crystal & symmetry & case & method & remark & result & measured \\
\hline
V$_{12}$IrSn$_{3}$ & Pmmm, orthorhombic & - & r2SCAN & - & states at the Fermi level 0.89 per eV per atom & - \\
NiCu2 & P-3m1 & +0.75% uniaxial strain along [11-20] & r2SCAN & - & lowest optical phonon at the zone centre (negative if imaginary) 106.7 cm⁻¹ & - \\
Li$_{2}$PdO$_{2}$ & Immm, orthorhombic & mobile electrons & HSE06+SOC & - & Seebeck coefficient at 900 K (doping 1e+18 per cm³) -737 μV/K; Seebeck coefficient at 900 K (doping 1e+19 per cm³) -539 μV/K; Seebeck coefficient at 900 K (doping 1e+20 per cm³) -343 μV/K; Seebeck coefficient at 900 K (doping 1e+21 per cm³) -163 μV/K & - \\
non-crystalline Ta$_{2}$O$_{5}$-HfO$_{2}$-Nb$_{2}$O$_{5}$ (31.9 mol% HfO$_{2}$ and 6.7 mol% Nb$_{2}$O$_{5}$, balance Ta$_{2}$O$_{5}$) & - & - & r2SCAN with HSE06's shift & a learned potential made the glass & calculated Tauc gap 4.56 eV; refractive index at 633 nm 2.114 & - \\
SrGe$_{2}$I$_{6}$ & C2/m, monoclinic & - & r2SCAN+rVV10 & - & energy above hull 23 meV/atom; cohesive energy 2.92 eV/atom; density 4.69 g/cm³; formation energy with spin-orbit coupling -0.815 eV/atom & - \\
Ca6S5 & C2/m & - & r2SCAN+rVV10 & - & shear modulus 37.9 GPa; Young's modulus 92.0 GPa; Poisson ratio 0.21; density 2.45 g/cm³; hydrostatic bulk modulus 53.6 GPa; universal anisotropy index 0.16 & - \\
Cu$_{2}$(AsO$_{4}$)Cl & P2$_{1}$/m, monoclinic & - & r2SCAN & - & bulk over shear modulus 2.32; longitudinal sound speed 5.01 km/s; transverse sound speed 2.62 km/s; mean sound speed 2.93 km/s; Debye temperature 361 K; minimum lattice thermal conductivity 0.98 W/(m K) & - \\
ScZn8In7P8S8 & R3m & - & B3LYP & - & volume 24.1 Å³/atom & - \\
K$_{3}$Nd(PO$_{4}$)$_{2}$ & P2$_{1}$/m, monoclinic & - & r2SCAN & - & elastic constant (C46) -1.6 GPa & - \\
Sn$_{2}$As$_{2}$S$_{5}$ & P-3m1, trigonal & - & r2SCAN & - & energy of formation -0.16 eV/atom & - \\
Y2Cu2Al & Immm & - & r2SCAN & - & permittivity at 633 nm (ε1) -12; permittivity at 633 nm (ε2) 13 & - \\
rhombohedral graphite (C) & R-3m, rhombohedral & - & GFN1-xTB (tight binding) & - & volume 8.6 Å³/atom & volume = 8.74 Å³/atom (diffraction) \\
PtMn & P4/mmm, tetragonal & +1.5% biaxial strain in the (110) plane & LDA (VWN) & - & density of states within about 0.4 eV of the Fermi level 0.625 states/eV per atom; largest spin moment on one atom 3.585 μB & unstrained PtMn (P4/mmm): ordered moment = 4.3 μB (for Mn, neutron diffraction) \\
Si2CGe & P63mc & -1.5% biaxial strain in the (0001) plane & HSE06 & - & calculated band gap 0.00 eV & - \\
SrMgAg$_{2}$Al$_{2}$ & P-3m1, trigonal & - & r2SCAN & - & width of hyperbolic range 1.01 eV; mean interband ε2 from 800 to 2500 nm 20 & - \\
Ni$_{3}$P & Cmcm, orthorhombic & - & r2SCAN & - & absorption of a small sphere in water (400 to 700 nm) 18 μm²/μm³; absorption of a small sphere in water (700 to 1350 nm) 5.0 μm²/μm³ & - \\
Cs$_{2}$SnSb$_{2}$ & Ibam, orthorhombic & - & r2SCAN+rVV10 & - & mean Bader charge (Cs) 0.74 e; mean Bader charge (Sn) 0.29 e; mean Bader charge (Sb) -0.88 e & - \\
CsMnSb & P4/nmm, tetragonal & - & r2SCAN+rVV10 & - & bulk over shear modulus 1.59; longitudinal sound speed 2.82 km/s; transverse sound speed 1.65 km/s; mean sound speed 1.83 km/s; Debye temperature 170 K; minimum lattice thermal conductivity 0.33 W/(m K) & - \\
CaMg$_{5}$(CO$_{3}$)(PO$_{4}$)$_{3}$(OH) & P-1, triclinic & - & r2SCAN+rVV10 & - & energy above hull 0.0 meV/atom; cohesive energy 5.62 eV/atom; density 3.06 g/cm³ & density = 3.016 g/cm³ (heneuite, measured specific gravity) \\
β1-Ni$_{3}$Si & - & - & r2SCAN & - & rms displacement along one axis at 298 K (Ni) 0.067 Å; rms displacement along one axis at 298 K (Si) 0.069 Å & - \\
Ba$_{2}$PbTiO$_{6}$ & Fm-3m, cubic & start: r²SCAN, carriers: electrons & G₀W₀@r2SCAN, with spin-orbit coupling where it matters, at 300 K & - & density-of-states mass of the electrons by G0W0 0.80 mₑ & - \\
RbInGeBr6 & P312 & - & PET-OMat-S (machine-learned potential) & - & lowest optical phonon at the zone centre (negative if imaginary) 18.59 cm⁻¹ & - \\
Ru$_{2}$Si$_{3}$ & Pbcn, orthorhombic & - & r2SCAN+SOC & The undoped crystal's own electrons and holes change the coefficient by 10 μV/K or more up to 10¹⁸ per cm³ at 900 K, and the second set's often at heavier doping and lower temperature too. Those values hang on the gap, and on giving electrons and holes the same relaxation time. HSE06 gives these bands a gap of 1.08 eV & undoped Seebeck coefficient (a, 600 K) 454 μV/K; undoped Seebeck coefficient (a, 900 K) 302 μV/K; undoped Seebeck coefficient (b, 600 K) 549 μV/K; undoped Seebeck coefficient (b, 900 K) 390 μV/K; undoped Seebeck coefficient (c, 600 K) -122 μV/K; undoped Seebeck coefficient (c, 900 K) -129 μV/K & - \\
MgCdZn$_{3}$S$_{5}$ & R3m, rhombohedral & - & HSE06 & without LO-TO splitting & top optical phonon 395 cm-1 & - \\